DFT results

Task: estimate the HSE06 result for n-type carriers in A-type Dy2O3.
Answer: largest ratio of power factor to scattering time at 300 K with a thermopower of at least 100 μV/K in magnitude 7.0 ×10¹⁰ W/(m K² s)

Q: What does r²SCAN+rVV10 give for CuZn (110)/single-layer TiS3?
A: The unrelaxed work of adhesion is 0.659 J m-2, the height of the monolayer above the substrate surface is 2.889 Å, the work function Φ of the contact is 4.720 eV and the change in E_vac after adding the 2D layer is 0.211 eV.

Task: estimate the HSE06 result for Sn incorporated on the Ga sublattice in monoclinic F5GaIn2 (space group C2/c).
Answer: (+/−) CTL above the VBM 1.43 eV and (+/−) CTL below the CBM 1.48 eV

Q: What does r²SCAN+rVV10 give for Na3LiPa2Se6 (space group C2/m)?
A: The energy above the ground-state hull is 3 meV per atom, the cohesive energy E_c is 4.48 eV atom⁻¹, the ρ_calc is 5.49 g cm⁻³ and the energy of formation including the spin-orbit interaction is -1.566 eV atom⁻¹.

Task: estimate the r²SCAN+rVV10 result for triclinic C6H5IN2O2 (space group P-1).
Answer: stiffness coefficient c45 -6.1 GPa, stiffness coefficient c46 0.2 GPa and stiffness coefficient c56 1.7 GPa

Q: What does r²SCAN+rVV10 with HSE06 band edges give for a cubic RuAl (100)/trigonal SrZn2P2 (0001) Schottky contact, lattice match 2 (remark: this method failed a lab check: a barrier's change between two metals on one substrate)?
A: The Schottky barrier height for electrons is 0.511 eV and the Schottky barrier height for holes is 0.935 eV.

Q: What does r²SCAN give for orthorhombic AgSSeY (space group Cmm2)?
A: The valence-band separation E_v1 − E_v2 is 0.53 eV.

Q: What does r²SCAN give for rhombohedral BiCaO6Sc2 (space group R3)?
A: The V/N is 13.1 Å^3/atom.

Task: estimate the r²SCAN result for Sr5Al5Sn (space group P-6m2).
Answer: free-carrier plasma frequency 2.55 eV, RMS Fermi velocity 4.52 ×10⁵ m/s, figure of merit ρ_0λ 36.0 ×10⁻¹⁶ Ω m², minimum unscreened plasma frequency 2.44 eV, maximum Drude plasma frequency 2.59 eV and product of bulk resistivity and mean free path (ρ_0λ) along the optimal axis 33.9 ×10⁻¹⁶ Ω m²

Q: What does HSE06 give for tetragonal BiCrO6Sn (space group P4_2nm)?
A: The electronic dielectric constant is 5.02, the optical index n is 2.24, the birefringence magnitude is 0.169, the below-bandgap Fresnel reflectance is 0.147 and the electronic part of the polarisability (α_el) is 14.7 Å³ per formula unit.

Task: estimate the PBEsol result for monoclinic La2LiO6Ru (space group C2/m).
Answer: V/N 11.9 Å^3/atom
Measurements on La2LiO6Ru (P21/c) find a volume of 12.20 Å³/atom (diffraction).

Task: estimate the r²SCAN+rVV10 result for the (100) surface of CsSnI3 (space group P4/mbm) (ending in I over CsSnI, from the bulk band edges).
Answer: surface electron affinity (EA) 4.03 eV

Q: What does PBEsol give for orthorhombic F7InKTl (space group Immm) (Imm2 ordered phase, 100% dissimilar pairs)?
A: The calculated bandgap energy is 2.65 eV.

Task: estimate the PET-OMat-S (machine-learned potential) result for neutral antisite Al on the Ga sublattice in tetragonal AlGaIn2N4 (space group P-42m) (32-atom supercell, referenced to the pure elements).
Answer: ΔE_f -1.79 eV

Q: What does r²SCAN give for monoclinic O6PuScSr2 (space group P2_1/c)?
A: The calculated bandgap energy is 1.26 eV.

Task: estimate the HSE06 result for triclinic C10H9BrN4S (space group P-1).
Answer: calculated smallest valence-to-conduction band separation at the same k-point 3.29 eV and calculated E_g (with SOC) 3.25 eV

Task: estimate the r²SCAN+rVV10 result for orthorhombic F3O4SSb (space group P2_12_12_1).
Answer: effective mass of electrons along the crystallographic b axis 0.62 m_0, conduction-band effective mass along c 0.63 m_0 and effective mass of electrons along the crystallographic a axis 1.0 m_0

Q: What does r²SCAN give for hexagonal AsCrNi (space group P-62m)?
A: The bulk resistivity times mean free path along the axis where the product is largest is 38.4 ×10⁻¹⁶ Ω m² and the charge-current spin polarization P_j is 16 %.

Task: estimate the r²SCAN result for rhombohedral Mg4MnN8Nb3 (space group R-3m).
Answer: V_zz at the Mn nucleus 1.22 ×10²¹ V/m², η of the EFG at Mn 0.00, abs(C_Q) for Mn 9.74 MHz, highest Mn NQR frequency 2.92 MHz, V_zz at the Nb nucleus 2.81 ×10²¹ V/m² and η of the EFG at Nb 0.52

Task: estimate the r²SCAN+rVV10 with HSE06 band edges result for Te vacancy in AgBiSnTe3 (space group P21/m) (site 2e at 0.73 0.25 0.98) (remark: further charges may be stable; By its imaginary polar vibration the perfect crystal would distort at 0 K, and these numbers are for the undistorted form).
Answer: (2+/0) CTL above the VBM 0.54 eV and (2+/0) CTL below the CBM 0.36 eV

Q: What does r²SCAN+rVV10 give for orthorhombic BiCa2SbZn (space group Cmc2_1) (absolute temperature 300 K)?
A: The single-grain lattice thermal conductivity κ_l (a axis, 100 nm grain) is 1.2 W/m-K, the single-grain lattice thermal conductivity κ_l (b axis, 100 nm grain) is 0.70 W/m-K and the intragrain lattice thermal conductivity along c for a grain size of 100 nm is 0.81 W/m-K.

Task: estimate the r²SCAN+rVV10 result for monoclinic Cs3DySe6Y2 (space group C2/m).
Answer: closest Dy–Se contact distance 2.88 Å, closest Y–Se contact distance 2.89 Å and closest Cs–Se contact distance 3.56 Å

Task: estimate the r²SCAN+rVV10 result for monoclinic AsSb2Te6Tl3 (space group C2/m).
Answer: number of electrons in occupied 5p states per Sb atom 2.7, normalized first moment of the occupied Sb 5p projected density of states about the VBM -3.96 eV, number of electrons in occupied 4s states per As atom 2.0, normalized first moment of the occupied As 4s projected density of states about the VBM -10.81 eV, number of electrons in occupied 4p states per As atom 2.9 and normalized first moment of the occupied As 4p projected density of states about the VBM -4.14 eV

Task: estimate the RS-DDH result for rhombohedral Cl3Si (space group R-3) (under 4 GPa).
Answer: calculated bandgap energy 7.37 eV

Q: What does r²SCAN+rVV10 give for WTeSe (space group C2/m) (at 600 K)?
A: The v_median of heat carriers along the axis of largest κ is 2.2 km/s and the κ-weighted median phonon lifetime for transport along the most conductive direction is 10 ps.

Task: estimate the r²SCAN+rVV10 result for CsVS2 (space group C2/c).
Answer: conduction-band effective mass along c 0.59 m_0 and electron effective mass perpendicular to the bc plane 47 m_0

Task: estimate the r²SCAN result for MgIn2 (space group Cmcm).
Answer: Bader volume averaged over Mg sites 8.9 Å3 and Bader volume averaged over In sites 31.9 Å3

Q: What does r²SCAN+rVV10 give for orthorhombic OSb2Sr3 (space group Cmcm)?
A: The mean on-site interatomic force constant (IFC) for Sr is 89 N/m, the mean on-site interatomic force constant (IFC) for Sb is 56 N/m and the mean on-site interatomic force constant (IFC) for O is 121 N/m.

Q: What does HSE06 give for the vacancy-Sr pair (V_O–Sr_La) in rhombohedral AlLaO3 (space group R-3c) (remark: a level of Sr_La–v_O may be missing)?
A: The total magnetic moment in charge state +1 is 0 Bohr magnetons, the total magnetic moment in charge state 0 is 1 Bohr magnetons and the total magnetic moment in charge state -1 is 0 Bohr magnetons.

Task: estimate the r²SCAN result for monoclinic AgBi2FSe3 (space group P2_1/m).
Answer: B/G 3.76, longitudinal wave speed c_L 3.25 km/s, transverse elastic wave velocity v_t 1.44 km/s, mean sound speed 1.63 km/s, Debye temp. 166 K and κ_min 0.40 W/m-K

Task: estimate the r²SCAN result for tetragonal As4BeSn2Zn (space group I-42m).
Answer: abs(C_Q) for As 133 MHz and highest As NQR frequency 69.3 MHz

Task: estimate the r²SCAN with HSE06 band edges result for a missing In atom in monoclinic BaIn2O4 (space group P2_1/c) (4e site (0.44, 0.25, 0.45)).
Answer: (3+/2+) CTL above the VBM 0.36 eV, (3+/2+) CTL below the CBM 2.35 eV, (2+/+) CTL above the VBM 0.63 eV, (2+/+) CTL below the CBM 2.08 eV, (+/0) CTL above the VBM 0.88 eV and (+/0) CTL below the CBM 1.83 eV